{"compound": "ScVGa4", "space_group": "I-4m2", "method": "r2SCAN", "volume [Å3/atom]": 16.1}
{"compound": "BiGaSeO6", "space_group": "P312", "method": "r2SCAN", "volume [Å3/atom]": 12.0}
{"compound": "HfScIr2", "space_group": "P4_2/mmc", "system": "+1.2% uniaxial deformation along [100]", "method": "r2SCAN", "volume [Å3/atom]": 17.0}
{"compound": "RbAgInBr6", "space_group": "C2", "method": "r2SCAN+rVV10", "volume [Å3/atom]": 34.7}
{"compound": "VFe5Al2", "space_group": "R-3m", "method": "PBEsol", "remark": "doubtful", "volume [Å3/atom]": 11.1}
{"compound": "Hf2WPd", "space_group": "P4/mmm", "system": "+4.5% uniaxial deformation along [110]", "method": "PET-OMat-S (machine-learned potential)", "volume [Å3/atom]": 18.7}
{"compound": "BaSrAl4", "space_group": "Imm2", "method": "r2SCAN+D3(BJ)+SOC", "volume [Å3/atom]": 25.7}
{"compound": "Ti4CrMnInAl", "space_group": "Pmm2", "method": "r2SCAN", "volume [Å3/atom]": 16.7}
{"compound": "Cs2PdI6", "space_group": "I4/mmm", "method": "r2SCAN+rVV10", "volume [Å3/atom]": 40.2}
{"compound": "Y4Zn3In", "space_group": "R-3m", "method": "r2SCAN", "volume [Å3/atom]": 23.7}
{"compound": "SrMoF6", "space_group": "P-1", "method": "r2SCAN+U", "volume [Å3/atom]": 13.1}
{"compound": "A15 V3Au", "space_group": "Pm-3n", "method": "HSE03", "volume [Å3/atom]": 14.0, "lab value": "V3Au (Pm-3m): volume 15.57 Å³/atom (diffraction)"}
{"compound": "Cr3SBr7", "space_group": "P3m1", "method": "r2SCAN+U+rVV10", "volume [Å3/atom]": 24.9}
{"compound": "Ba3Au4Ga4", "space_group": "Immm", "method": "r2SCAN", "volume [Å3/atom]": 25.8}
{"compound": "FePdNi4", "space_group": "C2/m", "method": "EAM (force field)", "volume [Å3/atom]": 11.8}
{"compound": "TlCaScBr6", "space_group": "P-31c", "method": "r2SCAN+rVV10", "volume [Å3/atom]": 34.0}
{"compound": "FePd7", "space_group": "Fm-3m", "system": "+0.75% biaxial strain in the (110) plane", "method": "SevenNet-0 (machine-learned potential)", "volume [Å3/atom]": 15.3}
{"compound": "brownmillerite-type Ca2Al2O5", "method": "r2SCAN", "volume [Å3/atom]": 11.3}
{"compound": "TaCr2", "space_group": "Fd-3m", "system": "+1.5% biaxial strain in the (111) plane", "method": "PBEsol", "volume [Å3/atom]": 13.6, "lab value": "unstrained TaCr2 (P63/mmc): volume 14.11 Å³/atom (diffraction)"}
{"compound": "Mg3Ta2O8", "space_group": "C2/c", "method": "r2SCAN", "volume [Å3/atom]": 12.3}
{"compound": "ScZr", "space_group": "P-6m2", "method": "r2SCAN", "volume [Å3/atom]": 24.0}
{"compound": "Y4CoSn", "space_group": "C2/c", "method": "r2SCAN", "volume [Å3/atom]": 27.3}
{"compound": "CaPb", "space_group": "P4/mmm", "method": "r2SCAN", "volume [Å3/atom]": 29.4}
{"compound": "CrFe3Te4", "space_group": "P-43m", "method": "CHGNet 0.3.0 (machine-learned potential)", "volume [Å3/atom]": 21.3}
{"compound": "LaRuC2", "space_group": "Amm2", "method": "r2SCAN", "volume [Å3/atom]": 15.2}
{"compound": "Cu2TlGaSe4", "space_group": "I-4", "method": "r2SCAN", "volume [Å3/atom]": 23.7}
{"compound": "AgPdSe4", "space_group": "P2/c", "method": "r2SCAN", "volume [Å3/atom]": 22.6}
{"compound": "MoPt12Al3", "space_group": "P4/mmm", "method": "r2SCAN", "volume [Å3/atom]": 14.9}
{"compound": "TaMnFeSn", "space_group": "F-43m", "method": "optPBE-vdW", "volume [Å3/atom]": 14.6}
{"compound": "LaRuZn3", "space_group": "P21/m", "method": "r2SCAN", "volume [Å3/atom]": 17.9}
{"compound": "ZrSeS", "space_group": "P21/m", "method": "r2SCAN+rVV10", "volume [Å3/atom]": 24.4}
{"compound": "Ba2MgP2", "space_group": "Ibam", "method": "r2SCAN+rVV10", "volume [Å3/atom]": 29.7}